CsCl-type CoTi; vdW-DF2; net magnetization 0.4 μ_B/atom
Zr2VN3 [Immm], -0.5% uniaxial strain along [100]; DFT-r2SCAN; net magnetization 0.3 μ_B/atom
Nb$_2$Ti$_3$Zr$_2$ [#12]; DFT-r2SCAN; net magnetization 0.2 μ_B/atom
MoCs$_2$I$_4$Cl$_2$ [#2]; r²SCAN+U+rVV10; net magnetization 0.2 μ_B/atom
Cu$_3$MoO$_9$S [#62]; DFT-r2SCAN; net magnetization 0.0 μ_B/atom
GaAg$_2$Ba$_8$ [#12]; DFT-r2SCAN; net magnetization 0.0 μ_B/atom
Al$_2$Mn$_3$Si$_4$ [#139]; r²SCAN+rVV10 (remark: the magnetic order is undecided); net magnetization 0.1 μ_B/atom
Fe5SiB2 [I4/mcm]; DFT-PBEsol; net magnetization 1.0 μ_B/atom; vs experiment: saturation moment per atom 1.169 μB (tetragonal Cr5B3-type, powder, 10 K, M(H) magnetisation)
K2S [Fm-3m]; r²SCAN+rVV10; net magnetization 0.0 μ_B/atom
Rb$_3$AsF$_7$ [#127]; DFT-r2SCAN; net magnetization 0.0 μ_B/atom
Mg$_4$YBa$_3$ [#123]; DFT-r2SCAN; net magnetization 0.0 μ_B/atom
C$_{22}$H$_{22}$Cl$_2$CuN$_2$O$_8$S$_2$ [#2]; r²SCAN+rVV10; net magnetization 0.0 μ_B/atom
RuCo$_3$La$_4$O$_{12}$ [#2]; r²SCAN+U; net magnetization 0.5 μ_B/atom
FeZrB$_4$ [#55]; DFT-r2SCAN; net magnetization 0.0 μ_B/atom
Fe$_5$SrP$_3$ [#63]; DFT-r2SCAN; net magnetization 0.0 μ_B/atom
Pt$_2$NiMg [#123]; DFT-r2SCAN; net magnetization 0.0 μ_B/atom
Al$_3$Fe$_5$MoHf [#12]; DFT-r2SCAN; net magnetization 0.0 μ_B/atom
Zn$_6$Ti$_3$Mg [#11]; DFT-r2SCAN; net magnetization 0.0 μ_B/atom
VKH$_2$Cl$_2$ [#123]; DFT-HSE06; net magnetization 0.3 μ_B/atom
FePbCa$_2$Cl$_8$ [#10]; r²SCAN+U+rVV10; net magnetization 0.0 μ_B/atom
Y3Zn7Ga4 [C2/m]; DFT-r2SCAN; net magnetization 0.0 μ_B/atom
Ga$_3$FeHf$_3$Ge$_2$ [#189]; DFT-r2SCAN; net magnetization 0.0 μ_B/atom
Co$_4$La$_3$Ge$_4$ [#139]; DFT-r2SCAN; net magnetization 0.0 μ_B/atom
PaLi$_2$Se$_3$ [#71]; r²SCAN+rVV10; net magnetization 0.0 μ_B/atom
Nb$_2$CrHfC$_4$ [#12], ↑↓↑↓ spin stacking of (010) planes; DFT-PBEsol; net magnetization 0.0 μ_B/atom
GaCoFeNb [#216]; DFT-r2SCAN; net magnetization 0.0 μ_B/atom
Pu$_7$GeBr$_{12}$ [#148]; r²SCAN+U; net magnetization 2.0 μ_B/atom
Sc$_2$NaAsS$_2$ [#160]; DFT-r2SCAN; net magnetization 0.0 μ_B/atom
Pd$_{12}$CrSb$_3$ [#123]; DFT-r2SCAN; net magnetization 0.0 μ_B/atom
Tl$_2$SiTe$_4$ [#14]; r²SCAN+rVV10; net magnetization 0.0 μ_B/atom
Zn$_3$CuLa$_3$ [#44]; DFT-r2SCAN; net magnetization 0.0 μ_B/atom
UKS$_2$ [#166]; r²SCAN+rVV10; net magnetization 0.8 μ_B/atom